Simulation summary

| compound | symmetry | case | functional | cell volume per atom [Å³ per atom] | expt. |
|---|---|---|---|---|---|
| tantalum ruthenium phosphide TaRuP | No. 62 | - | r2SCAN meta-GGA | 14 | - |
| cesium rubidium hydride Cs₃Rb₂H₅ | No. 12 | - | r2SCAN+rVV10 | 29 | - |
| Ti-Ir-Pd compound Ti₃IrPd₂ | No. 123 | - | r2SCAN meta-GGA | 15 | - |
| magnesium zinc oxide Mg₂ZnO₃ | No. 139 | - | r2SCAN meta-GGA | 9 | - |
| sodium nickel thallium fluoride NaNiTl₂F₆ | No. 139 | - | DFT (PBEsol) | 15 | - |
| scandium ruthenium nitride Sc₁₅Ru₁₆N₁₅ | No. 143 | spin-restricted | r2SCAN meta-GGA | 12 | - |
| Ba3CaTe2O9 | P-3m1 | - | r2SCAN meta-GGA | 15 | - |
| C₈H₈Ag₂N₆O₁₁Zn | No. 2 | - | r2SCAN+rVV10 | 10 | - |
| Ce-Gd-Pt compound CeGdPt₆ | No. 123 | - | r2SCAN meta-GGA | 18 | - |
| In9GaBi2 | P4/mmm | - | r2SCAN meta-GGA | 27 | - |
| cesium potassium selenide CsKSe | No. 166 | - | AM05 | 44 | - |
| Pb2ZrTiN4 | P4mm | - | r2SCAN meta-GGA | 15 | - |
| V-Nb compound VNb₇ | No. 123 | - | DFT (PBEsol) | 17 | - |
| sodium copper indium telluride NaCuIn₂Te₄ | No. 121 | - | r2SCAN meta-GGA | 34 | - |
| Ca₄Bi₄O₈IBrCl₂ | No. 8 | - | HSE06 hybrid DFT | 20 | - |
| yttrium boride YB | No. 166 | - | r2SCAN+rVV10 | 17 | - |
| zinc blende magnesium selenide | - | - | r2SCAN+rVV10 | 26 | - |
| Al₃N₂P | No. 156 | - | SevenNet-0 (machine-learned potential) | 13 | - |
| InGeSbTe3 | P3m1 | - | r2SCAN meta-GGA | 30 | - |
| Pt3Bi4Te2 | P31m | - | r2SCAN+rVV10 | 26 | - |
| Li-Ni-Ga compound Li₄NiGa₂ | No. 166 | - | r2SCAN meta-GGA | 14 | - |
| Y2WN4 | Pnma | - | r2SCAN meta-GGA | 14 | - |
| GdRuO3 | Pnma | - | r2SCAN meta-GGA | 12 | - |
| C₆H₁₆F₆N₂OTi | No. 2 | - | r2SCAN+rVV10 | 8 | volume = 8.62 Å³/atom (293 K, diffraction) |
| Cr-Ir compound CrIr₃ | No. 221 | - | DFT (PBEsol) | 13 | - |
| nickel tin oxide Ni₂SnO₅ | No. 2 | - | r2SCAN+U+rVV10 | 10 | - |
| aluminum monosulfide | No. 166 | - | r2SCAN+rVV10 | 22 | - |
| Zn-Ru-Ga compound ZnRuGa | No. 47 | - | SOGGA | 16 | - |
| tin sulfide SnS₃ | No. 123 | - | LAK | 22 | - |
| Ta-Fe-Co-Cu compound Ta₂FeCoCu₄ | No. 65 | - | EAM (force field) | 13 | - |
| Cs2Mg3SnP4 | Cm | - | r2SCAN meta-GGA | 28 | - |
| beryllium nickel hafnium sulfide BeNiHfS₄ | No. 156 | - | r2SCAN+rVV10 | 18 | - |